Simulation summary

With DFT (LDA), we obtain for MgZnZr [P4/nmm, #129] (+1.2% biaxial strain in the (001) plane) a volume of 18.9 Å3/atom.

With DFT (r2SCAN), we obtain for Ba3Cu4P4 [P-3m1, #164] a volume of 21.9 Å3/atom.

Calculations on Bi2Ca3PdSn3 [P-62m, #189] with r²SCAN+rVV10 yield a volume of 27.4 Å3/atom.

Calculations on Ba2CuF6 [Cmce, #64] with r²SCAN+U yield a volume of 15.1 Å3/atom. Measurements on it find a volume of 15.09 Å³/atom (diffraction).

With vdW-DF2, we obtain for yavapaiite-type GeO8P2Sr [C2/m, #12] (+2.4% biaxial strain in the (001) plane) a volume of 13.5 Å3/atom. Experiment gives unstrained GeO8P2Sr (C2/c) a volume of 12.17 Å³/atom (293 K, diffraction).

Calculations on Na2O4PTl [I-42m, #121] with DFT-PBEsol yield a volume of 14.4 Å3/atom.

Calculations on alpha-NbO2 [I41/a] (-1% biaxial strain in the (001) plane) with hybrid DFT (HSE06) yield a volume of 11.5 Å3/atom. Experimentally, unstrained NbO2 (I41/a) has a volume of 11.71 Å³/atom (diffraction).

With DFT (r2SCAN), we obtain for AlHfPd6 [P4/mmm, #123] a volume of 15.2 Å3/atom.

With DFT (r2SCAN), we obtain for Ga3Ir4MgSr2 [P-4m2, #115] a volume of 19.2 Å3/atom.

With DFT (r2SCAN), we obtain for Ga2Sn2Sr [I4/mmm, #139] a volume of 25.9 Å3/atom.

With vdW-DF3-opt1, we obtain for Ca3CdO4 [Pm-3m, #221] a volume of 13.4 Å3/atom.

Calculations on Al11IrLa [C2/m, #12] with DFT (r2SCAN) yield a volume of 17.1 Å3/atom.

With r²SCAN+SOC, we obtain for Al2In2NP3 [Pmm2, #25] (-3% uniaxial strain along [010]) a volume of 19.7 Å3/atom.

Calculations on C3CrMoY2 [Cm, #8] with DFT (r2SCAN) yield a volume of 14.3 Å3/atom.

With HISS+SOC, we obtain for Ga3AlN3As [P3m1] a volume of 13.3 Å3/atom.

Calculations on Ca5MgSr2 [I4/mmm, #139] with DFT (r2SCAN) yield a volume of 43.1 Å3/atom.

With PET-OMAD-S (machine-learned potential), we obtain for CuAgZnSiSe2Te2 [C2] a volume of 24.8 Å3/atom.

Calculations on PbSi2Ti5 [I4/mcm, #140] with SevenNet-0 (machine-learned potential) yield a volume of 17.2 Å3/atom.

With BEEF-vdW, we obtain for ordered In0.25Ga0.5Al0.25As [I-42m, #121] a volume of 25.4 Å3/atom.

With DFT-PBEsol, we obtain for C2Nb2SiW [P63/mmc, #194] a volume of 12.5 Å3/atom.

With r²SCAN+rVV10, we obtain for InLa3S8Tl4 [R-3m, #166] a volume of 27.7 Å3/atom.

Calculations on MgO2V [C2/m, #12] with r²SCAN+U yield a volume of 9.7 Å3/atom.

Calculations on Ba2NpO6Ti [Fm-3m, #225] with r²SCAN+U yield a volume of 14.9 Å3/atom.

Calculations on I4SeTl6 [P4/mnc, #128] with vdW-DF3-opt2 yield a volume of 36.9 Å3/atom. When it is measured, the volume is 37.04 Å³/atom (diffraction).

With B3LYP, we obtain for ordered Mg0.25Zn0.75O [Cm, #8] a volume of 12.2 Å3/atom.

With hybrid DFT (HSE06), we obtain for Au5Cu [P4/mmm] a volume of 16.7 Å3/atom.

Calculations on GdCo2In [Pmma] with DFT (r2SCAN) yield a volume of 18.4 Å3/atom.

Calculations on SrCaTa2Nb2O12 [P21] with r²SCANh yield a volume of 12.7 Å3/atom.

With DFT (r2SCAN), we obtain for ordered MnCo2Si0.5Ge0.5 [P4/nmm, #129] (2 + 2 superlattice) a volume of 11.2 Å3/atom.

Calculations on Ge2N10Sc2Ti5 [P2/m, #10] with r²SCAN+rVV10 yield a volume of 10.4 Å3/atom.

Calculations on LiS2Sc [I41/amd, #141] with hybrid DFT (HSE06) yield a volume of 17.7 Å3/atom.

With DFT-PBEsol, we obtain for Na2MnO2 [P-3m1] a volume of 14.2 Å3/atom.